formula; space group; case; measured; method; remark; result
Mn2GeSe5; P21/m; -; -; r²SCAN+rVV10; -; "site magnetic moment (max.) 3.51 Bohr magnetons; μ0M 0.42 T; Fermi-level spin polarization magnitude 78 %; energy advantage of parallel spin alignment over the best alternative arrangement 14 meV per magnetic atom"
Ba2MnNbO6; Fm-3m; spins alternating (001) planes; -; r²SCAN+rVV10; -; "density of electronic states g(E) within roughly 0.4 eV on either side of the Fermi level 0.072 states/eV per atom; maximum spin magnetic moment on a single atom 3.675 Bohr magnetons"
Cs4FeO3; P-1, No. 2; Fe-site Al (AlFe), sublattice concentration 1/4; -; r²SCAN; -; "computed maximum gap around the Fermi energy 0.566 eV; computed gap between the highest occupied and lowest unoccupied levels 0.500 eV"
Pt2NiPdO8; P-1, No. 2; -; -; rVV10; -; bulk modulus B 82 GPa
MnVSe4; P2/m; -; -; r²SCAN+rVV10; -; "number of electrons in occupied 3d states per Mn atom 5.3; occupied Mn 3d band center relative to the Fermi level -3.40 eV; number of electrons in occupied 3d states per V atom 3.7; occupied V 3d band center relative to the Fermi level -2.08 eV; number of electrons in occupied 4p states per Se atom 4.5; occupied Se 4p band center relative to the Fermi level -3.01 eV"
LiAlS2; Pna2_1, No. 33; -; -; the study of doping limits (r²SCAN, against HSE06's band edges); -; "upper limit of the Fermi level under n-type doping, measured down from the CBM 1.12 eV; p-type pinning energy relative to the VBM 0.94 eV; larger of the n-type and p-type doping limits 1.12 eV"
Ni2AgCu5; C2/m; -; -; GGA-PBEsol; -; magnetic moment 0.02 μ_B/atom
tetragonal BiOBr; P4/nmm, No. 129; neutral O vacancy (VO), calculated in a cell of 24 atoms; undoped BiOBr (matlockite (PbFCl type), P4/nmm): band gap 2.8 eV (approximate); HSE06+D3(BJ); -; "computed maximum gap around the Fermi energy 2.287 eV; computed gap between the highest occupied and lowest unoccupied levels 2.287 eV"
wurtzite CdTe; P63mc; (10-10) surface, 15.8 Å film; CdTe (P63mc): band gap 1.47 eV (film, UV-Vis absorption); GGA-PBEsol; -; computed minimum direct band gap 1.133 eV
Mg2GaO2(BO3); Pbam, No. 55; -; -; r²SCAN; -; "average on-site force constant of Mg 193 N/m; average on-site force constant of Ga 279 N/m; average on-site force constant of B 624 N/m; average on-site force constant of O 298 N/m"
Eu3GeO5; Cmc2_1, No. 36; -; -; r²SCAN; -; "μ0M 1.82 T; Fermi-level spin polarization 100 %"
Au6GaSi; P-1; -; -; r²SCAN; -; Fermi-level density of states g(EF) in the presence of SOC 0.34 per eV per atom
RhCo(11-20) surface; P-3m1, No. 164; film 7.8 angstroms in thickness; -; HSE; -; magnetic moment 1.65 μ_B/atom
Dy4BIBr4; C2/m, No. 12; -; -; r²SCAN+rVV10; -; "free-carrier plasma energy without interband screening 2.14 eV; lowest principal unscreened plasma frequency 0.85 eV; lowest plasmon energy 1.31 eV; transparency window width above the plasmon energy 0.01 eV; opaque-surface solar absorptance α_sol 73 %; daylight transmittance of a 10 nm film 62 %"
non-crystalline Ge17S83 (at.%); -; -; -; r²SCAN+rVV10; a learned potential made the glass; "ε∞ 4.48; static permittivity εs 5.34"
KBaSiO3(OH); P2_1, No. 4; -; -; r²SCAN; -; "electron effective mass at 15° from the c axis 0.47 mₑ; me* along b 0.50 mₑ; electron effective mass at 15° from the normal to the bc plane 0.51 mₑ"
ordered Cs0.5Rb0.5Se; Pmc2_1, No. 26; in the unit cell of CsRbTe2; -; DD-RSH-CAM; -; computed minimum direct band gap 3.506 eV
Sr2PdPtN2; Pmmm, No. 47; -; -; r²SCAN; -; "free-carrier plasma energy without interband screening 4.42 eV; lowest principal unscreened plasma frequency 0.76 eV; lowest plasmon energy 12.20 eV; opaque-surface solar absorptance α_sol 52 %; daylight transmittance of a 10 nm film 67 %; bandwidth of hyperbolic dispersion 1.04 eV"
ordered Mg0.25Hg0.5Cd0.25Se; I-42m, No. 121; -; -; r²SCAN; -; "Fröhlich polaron binding energy Ep (hole) 22 meV; electron Fröhlich polaron binding energy 9 meV"
TaCrSi3C5; P3m1, No. 156; -; -; r²SCAN; -; formation energy from the elements -0.07 eV atom⁻¹
LaMg4Ni; Pmma, No. 51; -; -; r²SCAN; metallic, and in good metals electrons carry most of the heat; "K/μ 2.64; longitudinal wave speed cL 4.45 km/s; shear wave velocity 2.23 km/s; average elastic wave velocity vm 2.51 km/s; characteristic Debye temperature Θ 263 K; lower limit of lattice thermal conductivity 0.62 W m-1 K-1"
Tm10S19; P4_2/n, No. 86; -; -; r²SCAN; -; VB1–VB2 splitting 0.00 eV
CuScSe2; P21/c; -; -; r²SCAN + spin-orbit coupling; -; r2SCAN gap with SOC 0.83 eV
Mg3Ir2Ga; Fd-3m; -; -; r²SCAN; -; "lightness (L*) 78; CIE a* 3; b* 2; C*ab 4"